First-principles data

We ran MACE-MPA-0 (machine-learned potential) on TiPt3 (space group Pmmn) and found that its V/N is 15 Å^3/atom. Experiment gives TiPt3 (P-3m1) a volume of 14.61 Å³/atom (diffraction).

We ran r²SCAN on Mg₂Cu₂In (space group C2/m, #12) and found that its optical reflectivity R at 450 nm is 70 %, its optical reflectivity R at 550 nm is 62 %, its optical reflectivity R at 633 nm is 60 % and its optical reflectivity R at 650 nm is 61 %.

When SrInAl (space group Pnma, #62) is calculated with r²SCAN, the electric field gradient (EFG) Vzz at strontium nuclei is 2.22 ×10²¹ V/m², the ηQ(Sr) is 0.14, the magnitude of CQ(Sr) is 16.4 MHz, the max. NQR freq. (Sr) is 2.73 MHz, the electric field gradient (EFG) Vzz at indium nuclei is -2.23 ×10²¹ V/m² and the ηQ(In) is 0.90.

When C₁₀H₆N₄O₄S₂ (space group P2₁/c, #14) is calculated with r²SCAN+rVV10, the average atomic basin volume of carbon from Bader analysis is 9.3 Å^3, the average atomic basin volume of hydrogen from Bader analysis is 5.3 Å^3, the average atomic basin volume of oxygen from Bader analysis is 15.8 Å^3, the average atomic basin volume of nitrogen from Bader analysis is 11.1 Å^3 and the average atomic basin volume of sulfur from Bader analysis is 22.6 Å^3.

When FeMn₄Ni₄ (space group I4/mmm, #139) is calculated with GGA-PBEsol (remark: not the ground state; doubtful), the density of states within about 0.2 eV of the Fermi energy is 1.334 states/eV per atom.

We ran r²SCAN on the (1 0 0) face of Fe₂NiB (space group I-4, #82) and found that its γ_surf is 2.7 J/m².

We ran r²SCAN on Mg₂In₃VS₈ (space group R-3m, #166) and found that its basal-plane hole effective mass is 2.5 m0 and its hole effective mass along the c axis is 9.8 m0.

When Ca3Sc2S5 (space group C2/m) is calculated with r²SCAN, the ΔR between polarizations at 555 nm is 7 points.

When EuYSi₂O₇ (space group C2, #5) is calculated with r²SCAN, the V/N is 13 Å^3/atom.

We ran r²SCAN+rVV10 with HSE06 band edges on a sulfur-on-selenium antisite defect in Sr₅SeS₄ (space group C2/m, #12) (in the growth that favours it most) and found that its E_f(q = +1, EF = E_VBM) is -0.03 eV and its E_f(q = 0, EF = E_VBM) is -0.03 eV.

We ran HSE on Lu₂OSeF₂ (space group R-3m, #166) (on the lattice of La2OSeF2) and found that its min. optical phonon freq. at Γ (imag. as negative) is -64.10 1/cm.

When BaAu (space group Pnma, #62) is calculated with r²SCAN, the upper limit of the phonon spectrum is 102 1/cm, the arithmetic mean of the phonon frequencies is 63 1/cm, the Debye temp. (from avg. phonon frequency) is 120 K, the largest gap in the vibrational density of states (VDOS) is 0 1/cm, the zero-point energy is 11.6 meV atom⁻¹ and the cV(298 K) is 0.148 J g⁻¹ K⁻¹.

When ScYSe₃ (space group P2₁/m, #11) is calculated with HSE, the V/N is 27 Å^3/atom.

When V₃Se₄ (space group P6₃/m, #176) is calculated with r²SCAN, the occupation n_3d per V atom is 3.8, the occupied V 3d band center relative to the Fermi level is -1.85 eV, the occupation n_4p per Se atom is 4.6 and the occupied Se 4p band center relative to the Fermi level is -3.50 eV.

We ran r²SCAN+rVV10 with HSE06 band edges on an arsenic-on-sulfur substitution in dirubidium disulfide (space group P-62m, #189) (site 4h at 1/3 2/3 0.18) and found that its (+1/0) defect level above the top of the valence band is 0.67 eV, its (+1/0) defect level below the bottom of the conduction band is 2.01 eV, its (0/−1) defect level above the top of the valence band is 2.05 eV and its (0/−1) defect level below the bottom of the conduction band is 0.62 eV.

When CrNbF₆ (space group I4/mmm, #139) is calculated with r²SCAN+U, the bulk modulus B is 53 GPa.

We ran r²SCAN on YCo₃O₆ (space group C2/m, #12) and found that its crystallographic density Dx is 5.60 g cm⁻³, its ΔE vs. competing phases is 5 meV atom⁻¹ and its cohesive energy of the solid is 5.50 eV/atom.

When RbNpCl₅ (space group C2/c, #15) is calculated with r²SCAN+U, the average atomic basin volume of rubidium from Bader analysis is 29.2 Å^3, the average atomic basin volume of neptunium from Bader analysis is 18.6 Å^3 and the average atomic basin volume of chlorine from Bader analysis is 35.7 Å^3.

When dibarium trisilicate (space group P2₁, #4) (-1.5% biaxial strain in the (001) plane) is calculated with PBEsol+D3(BJ) (remark: doubtful: the cell isn't fully relaxed), the hole effective mass (harmonic mean over directions) is 4.870 m0, the total energy per atom referenced to zero strain is 2.434 meV atom⁻¹ and the mean in-plane stress σ∥ (positive = tensile) is -1.750 GPa.

We ran PBEsol with spin–orbit coupling on Hf4GaGe (space group I422) and found that its Drude plasma energy is 3.5 eV, its vF,rms is 0.37 ×10⁶ m/s, its D(EF) including both spins is 0.67 per eV per atom, its electron–phonon coupling constant λ is 0.34, its transport e-ph coupling strength (λtr) is 0.36 and its phonon energy ħω where cumulative λtr(ω) reaches λtr/2 is 13 meV.

We ran r²SCAN+rVV10 on ZnIn₂Se₂S₂ (space group P1, #1) (at 300 K) and found that its median phonon mean free path for heat conduction is 94 nm, its median speed of heat-carrying phonons is 2.0 km/s and its thermal-conductivity-weighted median phonon lifetime is 40 ps.

We ran r²SCAN on Zr₂Ga (space group I4/mcm, #140) and found that its crystallographic density Dx is 6.86 g cm⁻³, its ΔE vs. competing phases is -13 meV atom⁻¹, its cohesive energy of the solid is 5.27 eV/atom and its electronic DOS g(EF) is 0.85 per eV per atom.

We ran r²SCAN on hole self-trapping in novgorodovaite (Ca₂(C₂O₄)Cl₂·2H₂O) and found that its E_trap is 1.21 eV, its level position above the VBM is 3.16 eV, its energy cost of the lattice distortion is 1.95 eV and its barrier height for site-to-site hopping is 1.21 eV.

When PbSn₅Br₁₂ (space group C2/m, #12) is calculated with r²SCAN+rVV10, the average atomic basin volume of lead from Bader analysis is 25.1 Å^3, the average atomic basin volume of tin from Bader analysis is 23.7 Å^3 and the average atomic basin volume of bromine from Bader analysis is 38.6 Å^3.